r2SCAN+U gives Tl3Zn2VF9 in P-3m1, #164 an energy above hull of 1 meV/atom, a density of 7.51 g/cm³ and a formation energy with spin-orbit coupling of -2.403 eV/atom.

r2SCAN+rVV10 predicts that amorphous Si45Te55 (remark: a learned potential made the glass) has a harmonic heat capacity (100 K) of 0.180 J/(g K), a harmonic heat capacity (150 K) of 0.220 J/(g K), a harmonic heat capacity (200 K) of 0.246 J/(g K), a harmonic heat capacity (250 K) of 0.262 J/(g K), a harmonic heat capacity (300 K) of 0.272 J/(g K) and a harmonic heat capacity (400 K) of 0.284 J/(g K).

RPBE gives the (110) surface of Ni4GaAl3 in P4/mmm an adsorption energy of H by RPBE of -0.16 eV, an adsorption energy of CH3 by RPBE of 1.13 eV and an adsorption energy of H less that of CH3 by RPBE of -1.29 eV.

r²SCAN gives Ni3VTe2Se2 in Cmm2 a site moments (V) of 0.49 μB, a site moments (Te) of 0.04 μB and a site moments (Se) of 0.04 μB.

r2SCAN+rVV10 predicts that glassy Sn–Ge–Te (14 at.% Sn, 24 at.% Ge and 62 at.% Te) (remark: a learned potential made the glass) has a density of 5.676 g/cm³, a Young's modulus of 24.204 GPa, a mean coordination of 2.837, a mean bond length of 2.796 Å and a formation energy of -0.014 eV/atom.

r²SCAN predicts that CaY5 in Cm, #8 has a formation energy of 0.04 eV/atom.

r²SCAN gives SrRh6Sb3As in P-6m2, #187 an interband ε2 (3 eV) of 14 and an interband ε2 (5 eV) of 8.0.

HSE06 gives CdSnSe2 in P4/mmm a formation energy of -0.49 eV/atom.

r²SCAN gives Ti8CN3 in Cmmm, #65 a shear modulus of 131 GPa and a Young's modulus of 325 GPa.

B3LYP gives Na3Sn2ClF6 in R-3c a calculated band gap of 4.88 eV. Experiment gives Na3Sn2ClF6 (R-3c) an optical gap of 3.88 eV (UV-vis-NIR diffuse reflectance edge).

r²SCAN predicts that Sc6As3TeS2 in C2/m, #12 has a resistivity times mean free path along worst axis of 25.5 ×10⁻¹⁶ Ω m².

HSE06 gives K3Bi2PuTe6 in C2/m, #12 a calculated least direct gap of 2.35 eV.

r²SCAN gives Ag10Si3S11 in P-1, #2 an electron density of states mass of 0.30 m_e, an effective density of conduction states at 300 K of 4e+18 per cm³, a distance to the next conduction band of 0.84 eV, a hole mass of 1.7 m_e, a hole density of states mass of 3.1 m_e and an effective density of valence states at 300 K of 1.4e+20 per cm³.

r2SCAN+U predicts that CoPO4 in Pna2_1, #33 has a shear modulus of 13.8 GPa, a Young's modulus of 31.9 GPa, a Poisson ratio of 0.15, a density of 2.90 g/cm³, a hydrostatic bulk modulus of 15.0 GPa and a universal anisotropy index of 1.4.

r2SCAN + spin-orbit coupling predicts that electron transport in BiGeTe3 in C2/m, #12 (remark: The undoped crystal's own electrons and holes change the coefficient by 10 μV/K or more up to 10²⁰ per cm³ at 300 K, up to 10²⁰ at 600 K and up to 10²⁰ at 900 K, and the second set's often at heavier doping and lower temperature too. Those values hang on the overlap, and on giving electrons and holes the same relaxation time. r2SCAN can close a real gap. HSE06 gives these bands no gap) has a Seebeck coefficient at 900 K (doping 1e+21 per cm³) of -55 μV/K.

PBEsol gives BaScAuTe3 in Cmcm a bulk modulus of 44 GPa.

MACE-MPA-0 (machine-learned potential) predicts that MgAgSn in P63/mmc has a volume of 21.5 Å³/atom.

HSE06 gives neutral lutetium on the strontium site (Lu_Sr) in SrLu2O4 in Cmcm, #63 (28-atom cell) a calculated widest gap near the Fermi level of 4.340 eV and a calculated gap between filled and empty levels of 0.000 eV.

r²SCAN gives KSb(PO4)2 in R-3, #148 (at 300 K) a median speed (heat carriers along the best direction) of 2.1 km/s and a median lifetime (heat carriers along the best direction) of 3.4 ps.

r²SCAN predicts that TiMn2Rh3 in P4/mmm, #123 has an electrons per atom (filled shells, Ti 3d) of 2.7, a band centre from the Fermi level (filled shells, Ti 3d) of -2.82 eV, an electrons per atom (filled shells, Mn 3d) of 5.5, a band centre from the Fermi level (filled shells, Mn 3d) of -2.65 eV, an electrons per atom (filled shells, Rh 4d) of 8.4 and a band centre from the Fermi level (filled shells, Rh 4d) of -2.83 eV.

PBEsol gives W3S8O in Cmmm, #65 (remark: doubtful: the cell and its end members may not have kept one structure) an energy of mixing from WO3 and WS3 in the P6/mmm structure of 180.5 meV/atom.

r²SCAN predicts that Sc2GaAl5 in I4mm, #107 has a net magnetic moment of 0.00 μB/atom.

r²SCAN gives YHf2N3 in P-3m1, #164 a resistivity rise at 300 K of 0.43 % per K, a resistivity at 77 K of 1.6 μΩ cm, a resistivity of 8nm wire along best of three axes at 300 K of 28 μΩ cm, a current weighted mean free path at 300 K of 7.1 nm, a Drude lifetime at 300 K of 6.9 fs and an electronic thermal conductivity by Wiedemann Franz at 300 K of 48 W/(m K).

r²SCAN gives SrMgPd2Al in I-4m2, #119 a states at the Fermi level per eV per atom of its element (Sr 4d) of 0.43, a states at the Fermi level per eV per atom of its element (Pd 4d) of 0.16 and a states at the Fermi level per eV per atom of its element (Al 3p) of 0.62.